DFT results

r2SCAN meta-GGA gives Co3Sn2 (R-3m) a modulus of rigidity (G) of 60.6 GPa, an E of 154 GPa, a Poisson's ratio of 0.27, a theoretical density of 8.73 g/cm^3, a bulk modulus (K) of 111 GPa and a universal elastic anisotropy (A_U) of 0.31. r2SCAN+rVV10 with HSE06 band edges predicts that Mn on Y's site in Y4GeTe4 (C2/m) (site 4i at 0.41 0 0.09) has an unpaired-spin count for q = 0 of 4 and an unpaired-spin count for q = -1 of 5. r2SCAN meta-GGA predicts that PdIrCo2 (P4/mmm) has a mean Bader atomic volume of cobalt of 10.3 Å³, a mean Bader atomic volume of iridium of 16.4 Å³ and a mean Bader atomic volume of palladium of 15.6 Å³. HSE06+SOC predicts that positive charge carriers (holes) in VBiBa2O6 (Cmc21) has a (PF/τ)_max (300 K) of 8.1 ×10¹⁰ W/(m K² s), a (PF/τ)_max (600 K) of 12 ×10¹⁰ W/(m K² s) and a (PF/τ)_max (900 K) of 15 ×10¹⁰ W/(m K² s). Meep, on r2SCAN predicts that InPtSc (P-62m) has a WGP extinction ratio at 193 nm of 15.6 dB and a pass-axis transmittance of the wire grid at 193 nm of 28 %. HSE06 hybrid DFT predicts that Ga2InN3 (Cmc21) has a minimum vertical separation between the two lowest conduction bands near the CBM (HSE06, up to 5 eV) of 2.66 eV. r2SCAN meta-GGA predicts that TaBO4 (I41/amd) has a ΔE(VB1–VB2) of 0.40 eV. HSE06 hybrid DFT predicts that MoN (Pnma) has a near-Fermi-level density of states (DOS, window half-width ≈ 0.4 eV) of 0.271 states/eV per atom. r2SCAN+rVV10 with HSE06 band edges gives Cmc21 SrBi2Ta2O9(100) on P-31m PbSb2O6(10-12) a valence band offset (SrBi2Ta2O9 relative to PbSb2O6) of -1.08 eV and a conduction band offset (SrBi2Ta2O9 relative to PbSb2O6) of -0.55 eV. HSE06+BSE gives LaFCl2 (P63/mmc) (remark: doubtful) an electron–hole binding energy of the lowest direct excitonic state of 1.415 eV, an optical gap (lowest bright exciton) of 4.796 eV and a refractive index at λ = 589 nm from the Bethe–Salpeter equation of 1.854. WC gives L10 PtCo (P4/mmm) (sheared by +2.25% between the [100] and [001] axes) a near-Fermi-level density of states (DOS, window half-width ≈ 0.2 eV) of 1.107 states/eV per atom, an average electron speed at the Fermi level of 3.748 10⁵ m/s, a spin polarization ratio near the Fermi energy of -64.76 %, a largest on-site spin moment of 1.932 μ_B, an energy difference ΔE with respect to the unstrained lattice of 3.071 meV/atom and a σ_shear of 3.324 GPa. Measurements on PtCo (P4/mmm) find an ordered moment of 1.7 μB (for Co, on a powder). DFT (PBEsol) predicts that Pb4Mg2S5Se (Pmm2) has a lowest zone-centre optic mode frequency (negative when imaginary) of -94.61 cm^-1.